{"compound": "orthorhombic BaSi2", "space_group": "Pnma", "system": "-0.8% biaxial strain in the (010) plane", "measured": "BaSi2 (Pnma): a = 8.92, b = 6.75, c = 11.57 Å (diffraction, on the paper's own axes); unstrained BaSi2 (orthorhombic BaSi2 type, Pnma): density 3.54 g/cm³", "method": "r2SCAN meta-GGA", "unit-cell edge length a [Å]": 8.976, "unit-cell parameter b [Å]": 6.788, "c-axis lattice parameter [Å]": 11.51, "density [g/cc]": 3.667, "average nearest-neighbor distance [Å]": 2.726, "minimum first-shell distance around Si [Å]": 2.383}
{"compound": "calcium pyrotantalate", "space_group": "C2/m, monoclinic", "system": "zirconium substitutional on tantalum (Zr_Ta), site fraction 1/6", "method": "HSE06 hybrid DFT", "unit-cell edge length a [Å]": 6.733, "unit-cell parameter b [Å]": 9.741, "c-axis lattice parameter [Å]": 5.570, "average distance from the dopant site to its 4 nearest neighbors [Å]": 1.981, "relative change in volume per atom [%]": 1.363}
{"compound": "CoNiInSb", "space_group": "Pmn21, orthorhombic", "method": "GGA-PBEsol", "unit-cell edge length a [Å]": 3.930, "unit-cell parameter b [Å]": 6.012, "c-axis lattice parameter [Å]": 5.314, "density [g/cc]": 9.370, "average nearest-neighbor distance [Å]": 2.544}
{"compound": "arsenic triselenide", "space_group": "C2/m, monoclinic", "measured": "a = 13.37, b = 3.73, c = 9.31 Å (powder, diffraction, on the paper's own axes); As2Se3 (amorphous): density 4.6 g/cm³", "method": "HSE06+D3", "unit-cell edge length a [Å]": 13.77, "unit-cell parameter b [Å]": 3.704, "c-axis lattice parameter [Å]": 9.504, "density [g/cc]": 5.320, "average nearest-neighbor distance [Å]": 2.456, "∠(a, c) of the conventional cell [deg]": 94.86}
{"compound": "In5Se", "space_group": "Cm, monoclinic", "method": "GGA-PBEsol", "unit-cell edge length a [Å]": 11.96, "unit-cell parameter b [Å]": 3.851, "c-axis lattice parameter [Å]": 7.992, "density [g/cc]": 6.875, "average nearest-neighbor distance [Å]": 2.933, "∠(a, c) of the conventional cell [deg]": 121.0}
{"compound": "ScAg2", "space_group": "I4/mmm", "measured": "a = 3.519, c = 8.992 Å (MoSi2 type)", "method": "BEEF-vdW", "unit-cell edge length a [Å]": 3.594, "c-axis lattice parameter [Å]": 9.074}
{"compound": "ZrMoSi", "space_group": "Pnma", "method": "r2SCAN meta-GGA", "unit-cell edge length a [Å]": 6.993, "unit-cell parameter b [Å]": 3.520, "c-axis lattice parameter [Å]": 8.219, "density [g/cc]": 7.068, "average nearest-neighbor distance [Å]": 2.598, "minimum distance from Mo to any other atom [Å]": 2.523}
{"compound": "In6PAs5", "space_group": "C222, orthorhombic", "system": "(100) plane strained biaxially by +1%", "method": "r2SCAN meta-GGA", "unit-cell edge length a [Å]": 6.009, "unit-cell parameter b [Å]": 18.40, "c-axis lattice parameter [Å]": 6.136, "density [g/cc]": 5.357, "average nearest-neighbor distance [Å]": 2.621, "minimum first-shell distance around In [Å]": 2.585}